| Formula | Space group | System | Theory | Remark | Result | lab value |
|---|---|---|---|---|---|---|
| ScZrPdAu | #25 | - | r²SCAN | - | ρλ product along the least favorable axis 25.0 ×10⁻¹⁶ Ω m² | - |
| ZnInGaTe2S2 | #1 | - | r2SCAN+rVV10 shifted to the HSE06 gap | - | long-wavelength refractive index 2.67; high-frequency dielectric constant 7.15; refractive index n (λ = 589 nm) 3.00; Δn(λ → ∞) 0.119; optical birefringence at 589 nm 0.271; direct absorption edge (α = 1 μm⁻¹) 2.29 eV | - |
| ordered Sr0.5Ca0.5Ge | #26 | - | r²SCAN | - | ε2^inter(0.5 eV) 5.8; ε2^inter(0.75 eV) 8.9; ε2^inter(1 eV) 8.7; ε2^inter(1.25 eV) 9.1; ε2^inter(1.5 eV) 6.4; ε2^inter(2 eV) 12 | - |
| InGa4AsPSb3 | #1 | - | MS2 | - | calculated band gap 0.2 eV | - |
| Ti2PtAgAl2 | P-6m2 | - | r²SCAN | - | bulk modulus 144 GPa | - |
| Au4Zn5 | #139 | - | r²SCAN | - | ΔHf -0.2 eV per atom | - |
| Pd3Se | #63 | - | r²SCAN | - | electronic density of states at the Fermi level N(EF) 0.47 per eV per atom | - |
| AuIn5S8 | #216 | conduction-band electrons | r2SCAN + spin-orbit coupling | The undoped crystal's own electrons and holes change the coefficient by 10 μV/K or more up to 10¹⁸ per cm³ at 300 K, up to 10¹⁹ at 600 K and up to 10¹⁹ at 900 K, and the second set's often at heavier doping and lower temperature too. Those values hang on the gap, and on giving electrons and holes the same relaxation time. r2SCAN usually makes a gap too narrow. HSE06 gives these bands a gap of 0.56 eV | S at carrier concentration 1e+18 cm⁻³ and T = 600 K -83 uV/K; S at carrier concentration 1e+19 cm⁻³ and T = 600 K -87 uV/K; S at carrier concentration 1e+20 cm⁻³ and T = 600 K -46 uV/K | - |
| Ti3AlC4 | #221 | (110)-oriented surface, half a layer of Ti2C2 termination above TiAlC2 | r²SCAN | - | Δz of surface Ti (positive away from the slab center) -0.16 Å; Δz of surface C (positive away from the slab center) -0.06 Å | - |
| 1T-niobium(IV) telluride | - | spin-paired calculation | r2SCAN+rVV10 | - | ΔHf -0.5 eV per atom | - |
| AgSnO(AsO4) | C2/c | at 300 K | r²SCAN | - | wavenumber below which vibrational modes carry 50% of the heat current 60 cm⁻¹; wavenumber below which vibrational modes carry 90% of the heat current 251 cm⁻¹ | - |
| K14Ba2O9 | #147 | - | r²SCAN | - | electron density-of-states effective mass 0.46 m_0; conduction-band effective DOS at 300 K 8e+18 cm⁻³; spacing of the two lowest CBs 1.02 eV; hole effective mass mh* 21 m_0; hole DOS effective mass 20 m_0; effective density of states in the valence band at 300 K 2.2e+21 cm⁻³ | - |
| SrGa2Te4(010) covered by NiTe2(0001) | - | - | r2SCAN+rVV10 | - | minimum interfacial distance 3.26 Å; interfacial dipole energy 0.804 eV | - |
| C14H8N6Ni2 | #15 | - | r2SCAN+rVV10 | - | nickel 3d occupation number per atom 8.4; nickel 3d band centre (filled states only, valence band top at zero) -1.47 eV; carbon 2p occupation number per atom 2.7; carbon 2p band centre (filled states only, valence band top at zero) -4.73 eV; nitrogen 2p occupation number per atom 3.7; nitrogen 2p band centre (filled states only, valence band top at zero) -3.88 eV | - |
| Li2ThP2 | #164 | - | r²SCAN | - | vibrational contribution to the free energy at 50 K 45 meV atom⁻¹; vibrational contribution to the free energy at 100 K 42 meV atom⁻¹; vibrational contribution to the free energy at 200 K 30 meV atom⁻¹; vibrational contribution to the free energy at 298 K 8 meV atom⁻¹; vibrational contribution to the free energy at 600 K -101 meV atom⁻¹; vibrational contribution to the free energy at 1000 K -302 meV atom⁻¹ | - |
| Mg4In5Sn2 | P2/m | - | r²SCAN | - | electronic density of states at the Fermi level N(EF) 0.37 per eV per atom | - |
| praseodymium oxytelluride (Pr2O2Te) | #139 | oxygen vacancy | r2SCAN with HSE06 band edges | further charges may be stable | ZPL position for electron capture by a center of charge +2 1.63 eV; avg. phonon energy (e⁻ capture at q = +2) 31 meV | - |
| Y5Pd2Te | #140 | - | r²SCAN | - | volume 26 Å3/atom | - |
| GaSiO3 | #162 | - | PBEsol | - | volume 11 Å3/atom | - |
| titanium trisulphide (TiS3) | #11 | fluorine-for-sulfur substitution, 2e site at (0.74, 0.25, 0.45), most favorable growth conditions for the defect | r2SCAN+rVV10 with HSE06 band edges | further charges may be stable | energy of formation for net charge +1 with the electron chemical potential at the VBM 0.25 eV; energy of formation for net charge 0 with the electron chemical potential at the VBM 1.25 eV | - |
| SrCu2GeS4 | #154 | - | r²SCAN | - | net magnetic moment μ 0.0 μ_B/atom | - |
| P42/nmc ZrO2(100) on P-4m2 InGaAs2(100) [zincblende (110)] | - | - | r2SCAN+rVV10 | - | W_sep 0.75 J/m²; minimum interfacial distance 1.82 Å; interfacial dipole energy -1.41 eV | - |
| orthorhombic calcium dihydride | - | - | SCAN+rVV10 | - | volume 12 Å3/atom | volume 11.98 Å³/atom (diffraction) |
| CuMg2GaS4 | #121 | gallium vacancy | r2SCAN with HSE06 band edges | - | N_unpaired (q = +2) 1; N_unpaired (q = +1) 0.00; N_unpaired (q = 0) 3; N_unpaired (q = -1) 2; N_unpaired (q = -2) 1; N_unpaired (q = -3) 0.00 | - |